DFT results

tetragonal copper indium diselenide (110) on top of tetragonal silver indium sulfide (110), fit 2 was studied in r²SCAN+rVV10 with dielectric-dependent hybrid r²SCAN band edges (remark: not checked against measurements), where its valence offset (film less substrate) equals 0.78 eV and its conduction offset (film less substrate) equals -0.20 eV.
Within r2SCAN, Eu2GeS4 [P21/m, no. 11] is found to have a field gradient Vzz (Ge) of -0.90 ×10²¹ V/m², a field gradient's asymmetry (Ge) of 0.51, a quadrupole coupling size (Ge) of 4.29 MHz and a highest NQR line (Ge) of 0.699 MHz.
Within r2SCAN, Sc2Ru5AlB2 [P4/mbm, no. 127] is found to have a states at the Fermi level of 0.78 per eV per atom.
Within PBE, SrTa2O6 [Pnma] is found to have a lattice constant a of 11.162 Å, a lattice constant b of 7.701 Å and a lattice constant c of 5.668 Å. In the lab, it shows a = 11.013, b = 7.632, c = 5.621 Å (diffraction, on the paper's own axes).
Within r²SCAN+rVV10 shifted to the HSE06 gap, RbNbOCl4 [C2, no. 5] is found to have an onset of direct absorption at 1 per μm of 3.81 eV, a calculated onset above band gap of 0.08 eV, an onset of direct absorption at 10 per μm of 3.91 eV, a direct absorption at 589 nm of 0.00 per μm and an efficiency of an ideal solar cell 0.5 μm thick by direct absorption of 0.3 %.
An isolated Si solute atom in V3Te4 [C2/m, no. 12] was studied in r2SCAN (remark: it replaces V), where its heat of solution at saturation equals 1.18 eV and its change of volume equals 4.4 Å³ per solute atom.
YPd2P2 [P4/nmm] was studied in r2SCAN, where its interband ε2 (3 eV) equals 12 and its interband ε2 (5 eV) equals 6.6.
The (11-21) surface of IrB [P-6m2, no. 187] was studied in r2SCAN, where its work function equals 5.00 eV.
Within r²SCAN with HSE06 band edges, F on the O site (F_O) in RbBe2P3O10 [C2/c, no. 15] (8f (0.17, 0.07, 0.86)) is found to have a transition level above valence band (+1/-1) of 4.56 eV and a transition level below conduction band (+1/-1) of 3.04 eV.
Within r²SCAN with HSE06 band edges, Si on the vanadium site (Si_V) in sulvanite-type Cu3VSe4 (in the growth regime where the defect forms most readily) (remark: further charges may be stable) is found to have a formation energy with Fermi level at valence band top (charge +1) of 1.72 eV, a formation energy with Fermi level at valence band top (charge 0) of 1.46 eV and a formation energy with Fermi level at valence band top (charge -1) of 1.78 eV.
amorphous C57Si28O10H5 at 2.458 g/cm³ was studied in r²SCAN+rVV10 (remark: a learned potential made the glass), where its harmonic heat capacity (500 K) equals 1.09 J/(g K) and its harmonic heat capacity (600 K) equals 1.18 J/(g K).
Within r2SCAN, Ca2SiO3(OH)2 [Pbca, no. 61] is found to have a mean electron mass of 0.49 electron masses.
Within r2SCAN, BaAu4Ge12 [Im-3, no. 204] is found to have a unscreened plasma energy of free electrons of 2.47 eV, a lowest plasmon of 14.82 eV, a sunlight absorbed by an opaque piece of 39 %, a daylight through a 10 nm film of 13 % and a mean interband ε2 from 800 to 2500 nm of 44.
BaSiN2O8 [C2/m, no. 12] was studied in LDA (remark: doubtful: it includes the strain energy of another functional's geometry), where its energy of formation equals -1.57 eV per atom.
Within r2SCAN, the (111) surface of Cr3Ga [Pm-3n, no. 223] (outermost layer a half-occupied layer of Ga, subsurface 3 Cr) is found to have a work function of 4.05 eV.
Within r²SCAN+U, CuMnRuO6 [P-31c] is found to have an energy of formation of -1.20 eV per atom.